crystal & space group & system & functional & remark & result & experiment \\
\hline
intermetallic Co2VGa & Fm-3m, cubic & - & HSEsol & - & Co spin moment 1.45 μB; V spin moment 0.52 μB & - \\
BiMnO(PO4) & P2_1/c, monoclinic & at T = 300 K & r2SCAN+U & - & lattice thermal conductivity κL 1.7 W/(m K); phonon thermal conductivity of the isotopically pure crystal 1.7 W/(m K); lattice thermal conductivity κL for 100 nm grains 1.4 W/(m K); lattice thermal diffusivity 0.76 mm²/s; volumetric specific heat at constant volume 2.23 MJ/(m³ K); specific-heat-weighted anharmonic phonon linewidth in percent of frequency 3.8 & - \\
intermetallic Ir5Ag & P4/mmm, tetragonal & - & DFT-PBEsol & - & V/N 14.5 Å³ per atom & - \\
BaSi7P10 & P1, triclinic & - & DFT-r2SCAN & signs depend on the cell's orientation & NLO coefficient d11 -78.8 pm/V; NLO coefficient d23 -78.6 pm/V; NLO coefficient d31 56.0 pm/V; NLO coefficient d32 44.3 pm/V; NLO coefficient d12 43.1 pm/V; NLO coefficient d33 -39.0 pm/V & - \\
NbO2F & Cc, monoclinic & - & DFT-r2SCAN & signs depend on the cell's orientation & clamped-ion electro-optic coefficient r11 -3.95 pm/V; clamped-ion electro-optic coefficient r33 -2.31 pm/V; clamped-ion electro-optic coefficient r51 -1.63 pm/V; clamped-ion electro-optic coefficient r21 -1.30 pm/V; clamped-ion electro-optic coefficient r23 -1.39 pm/V; clamped-ion electro-optic coefficient r53 -1.72 pm/V & - \\
Li2CrV(P2O7)2 & P1, triclinic & - & r2SCAN+U & - & VB effective density of states at 300 K 7.7e+20 per cm³; separation of the two highest valence bands in the VBM spin channel 0.15 eV; depth of the opposite-spin valence-band top below the VBM 1.54 eV & - \\
Hf4NbC2N3 & Cm & - & DFT-PBEsol & - & V/N 11.6 Å³ per atom & - \\
hafnium tungsten nitride (Hf2W2N3) & Imm2, orthorhombic & - & OFR2 & - & DOS near EF (about ±0.2 eV) 0.500 states/eV per atom & - \\
rhombohedral perovskite LaGaO3 & - & - & DFT-PBEsol & - & theoretical largest energy gap near the Fermi level 3.702 eV; theoretical E_gap (HOMO-LUMO) 3.702 eV & LaGaO3 (orthorhombic perovskite, Pnma): band gap 4.4 eV \\
Na2Pb3Cl8 & C2/m & - & r2SCAN shifted to the HSE06 gap + SOC & - & energy at which direct absorption first reaches 1 per micrometre 3.90 eV; theoretical excess of the optical onset over the energy gap 0.06 eV; energy at which direct absorption first reaches 10 per micrometre 4.28 eV; absorption coefficient at 589 nm from direct transitions 0.00 per μm; maximum theoretical PV efficiency for a 0.5-micrometer-thick absorber (direct absorption only) 0.1 % & - \\
CaLa2Te4 & I-42d & - & r2SCAN + SOC & - & σa/τ (undoped, 600 K) 1.5e-05 ×10¹⁸ per Ω m s; σa/τ (undoped, 900 K) 0.0022 ×10¹⁸ per Ω m s; σcc/τ at zero doping and T = 600 K 1e-05 ×10¹⁸ per Ω m s; σcc/τ at zero doping and T = 900 K 0.0016 ×10¹⁸ per Ω m s & - \\
zinc-blende HgSe & F-43m, cubic & conduction-band electrons & r2SCAN + SOC & The undoped crystal's own electrons and holes change the coefficient by 10 μV/K or more up to 10¹⁸ per cm³ at 300 K, up to 10¹⁹ at 600 K and up to 10¹⁹ at 900 K, and the second set's often at heavier doping and lower temperature too. Those values hang on the overlap, and on giving electrons and holes the same relaxation time. r2SCAN can close a real gap. HSE06 gives these bands no gap & Seebeck coefficient S at T = 300 K and doping concentration 1e+18 cm⁻³ -62 uV/K; Seebeck coefficient S at T = 300 K and doping concentration 1e+19 cm⁻³ -77 uV/K; Seebeck coefficient S at T = 300 K and doping concentration 1e+20 cm⁻³ -24 uV/K & - \\
beta-FeSO4 & - & - & r2SCAN+U & - & electron DOS effective mass 16 m0; effective conduction band density of states (300 K) 1.7e+21 per cm³; splitting between the lowest CB and the next like-spin CB 0.00 eV; density-of-states mass md* for holes 24 m0; VB effective density of states at 300 K 2.9e+21 per cm³; separation of the two highest valence bands in the VBM spin channel 0.00 eV & - \\
BiCuOSe & P4/nmm, tetragonal & - & DFT-r2SCAN & - & Pugh's ratio B/G 2.59; vl 3.85 km s⁻¹; transverse elastic wave velocity vt 1.94 km s⁻¹; average speed of sound 2.18 km s⁻¹; Debye temp. 251 K; minimal lattice thermal conductivity (k_min) 0.64 W/(m K) & longitudinal speed of sound 3290 m/s, or 3.29 km/s, transverse speed of sound 1900 m/s, mean speed of sound 2.107 km/s (polycrystal, 295 K, Debye average of ultrasonic speeds), Debye temperature 243 K (from elastic constants) \\
Bi4(P2Se6)3 & P-1, triclinic & Sb incorporated on the Se sublattice (Sb_Se), 2i site at (0.39, 0.83, 0.93) & r2SCAN+rVV10 with HSE06 band edges & further charges may be stable & E(3+/1+) - E_VBM 0.54 eV; E_CBM - E(3+/1+) 1.50 eV; E(1+/1-) - E_VBM 0.99 eV; E_CBM - E(1+/1-) 1.05 eV & - \\
potassium plutonium telluride (KPuTe4) & P4/nbm, tetragonal & - & r2SCAN+rVV10 & - & Te 5s-band center vs. VBM (occupied states) -10.75 eV; per-atom electron population of the occupied Te(5p) states 4.3; Te 5p-band center vs. VBM (occupied states) -2.31 eV & - \\
intermetallic Y3IrAg2In3 & P-62m, hexagonal & - & DFT-r2SCAN & - & L* (CIELAB colour) 78; CIE a* -4; CIELAB b* 8; chroma in the CIE L*a*b* colour space 9 & - \\
magnesium indium nitride (Mg2InN) & R-3m, rhombohedral & - & PET-OMat-S (machine-learned potential) & - & G_VRH 30.21 GPa; Hill-averaged Young's modulus 78.04 GPa; elastic stiffness coefficient c11 173.2 GPa; elastic stiffness coefficient c12 61.82 GPa; elastic stiffness coefficient c13 1.78 GPa; elastic stiffness coefficient c33 115.1 GPa & - \\
lithium dysprosium oxide (LiDyO2) & Pnma, orthorhombic & - & DFT-r2SCAN & - & u_rms(Li) along a at 298 K 0.106 Å; rms vibrational amplitude of Li in the b direction at 298 K 0.141 Å; √⟨u_c²⟩ of Li at 298 K 0.093 Å; u_rms(Dy) along a at 298 K 0.065 Å; rms vibrational amplitude of Dy in the b direction at 298 K 0.061 Å; √⟨u_c²⟩ of Dy at 298 K 0.071 Å & - \\
lead cadmium selenide (PbCd2Se3) & P3m1, trigonal & - & DFT-PBEsol & - & V/N 31.3 Å³ per atom & - \\
tantalum sulfide (TaS2) & R-3m, rhombohedral & - & r2SCAN+rVV10 & - & width of the hyperbolic region 0.51 eV; mean imaginary dielectric constant ε₂ due to interband transitions at wavelengths of 800 to 2500 nm 4.4 & - \\
SnB5O7F3 & Cmc2_1, orthorhombic & - & DFT-r2SCAN & - & incompressibility 41 GPa & - \\
Rb2PuI2Br4 & C2/m, monoclinic & - & r2SCAN+U & - & magnetization M 0.00 μB/atom & - \\
Ti2AlN (0001) (P6_3/mmc) on an YSi2 (001) (I4_1/amd) substrate & - & - & r2SCAN+rVV10 & - & interface separation energy 3.76 J/m²; shortest distance across the interface 2.42 Å; contact potential difference (CPD) 0.38 eV & - \\
cesium mercury scandium fluoride (CsHgScF6) & P312, trigonal & - & DFT-r2SCAN & - & conduction-band effective mass 1.00 m0 & - \\
cesium silver aluminum bromide (CsAgAl2Br8) & P-3, trigonal & - & r2SCAN+rVV10 & - & hole effective mass in the ab plane 3.5 m0; hole effective mass along [001] 8.9 m0 & - \\
strontium nickel oxide (Sr4NiO6) & R-3c, rhombohedral & (01-12) face, terminated by half a layer of Sr, with O beneath, from the bulk band edges & r2SCAN+U & - & surface electron affinity χ 0.71 eV & - \\
SrLaAg3 & Cmcm & - & DFT-r2SCAN & - & elastic constant C44 17.2 GPa; elastic constant C55 21.0 GPa; elastic constant C66 16.7 GPa & - \\
barium titanium tantalum oxide (Ba2TiTaO6) & Immm, orthorhombic & - & r2SCAN+U & - & formation energy relative to the convex hull 0.0 meV per atom; ρ_calc 7.34 g/cc; formation energy per atom including spin-orbit coupling -3.393 eV/atom & - \\
Mn4P6ON12 & I-43m, cubic & - & DFT-r2SCAN & - & high-frequency edge of the phonon DOS 1152 cm-1; highest zone-center longitudinal optical phonon frequency 1146 cm-1; DOS-weighted average phonon frequency ωav 548 cm-1; TD derived from the average phonon frequency 1052 K; largest frequency gap in the phonon band structure 36 cm-1; E_ZPE 102.0 meV per atom & - \\
potassium strontium tantalum oxide (KSr3Ta4O12) & P4/mmm, tetragonal & - & DFT-r2SCAN & - & smallest eigenvalue of the plasma frequency tensor 4.50 eV; ωp,mid/ωp,max (principal values) 1; solar absorptance of a flat surface 36 %; visible light transmittance of a film 10 nm thick 97 %; −ε′/ε″ (633 nm) 3.94; reflectance at 633 nm 78 % & - \\
Sc3Pd5Ag & P63/mcm & - & DFT-r2SCAN & - & worst-axis ρ0λ 13.5 ×10⁻¹⁶ Ω m² & - \\